First-principles data

According to r²SCAN+rVV10, WMoTe2S2 (P-6m2) has a bulk modulus of 50 GPa.

According to r²SCAN+rVV10, chalcopyrite As₂MgSn has a bulk modulus of 55 GPa.

According to PET-OMat-S+D3(BJ) (machine-learned potential), cubic PRhZr (F4̄3m) has a bulk modulus of 170 GPa.

At the r²SCAN+rVV10 level, Cs2ZnI4 (Pnma) shows a bulk modulus of 12 GPa.

At the r2SCAN level, palmierite-type O₈P₂Sr₃ shows a bulk modulus of 96 GPa. Experimentally, O8P2Sr3 (R-3m) has a bulk modulus of 89.5 GPa (powder, room-temperature synchrotron XRD in multianvil press to 20 GPa).

According to r2SCAN, orthorhombic NNb₃Si (Cmcm) has a bulk modulus of 240 GPa.

According to r2SCAN, orthorhombic Ca₂Ga₃Si (Pmm2) has a bulk modulus of 58 GPa.

According to r2SCAN, Cu2PtAl (I-4m2) has a bulk modulus of 184 GPa.

At the r²SCAN+rVV10 level, monoclinic BaInNdO₄ (P2₁/c) shows a bulk modulus of 116 GPa.

At the r2SCAN level, tetragonal La₂Rh₄Sb₃Sn (P4̄m2) shows a bulk modulus of 123 GPa.

According to r2SCAN, Al5Mo7N14 (C2221) has a bulk modulus of 289 GPa.

At the r2SCAN level, tetragonal InPPt₅ (P4/mmm) shows a bulk modulus of 225 GPa.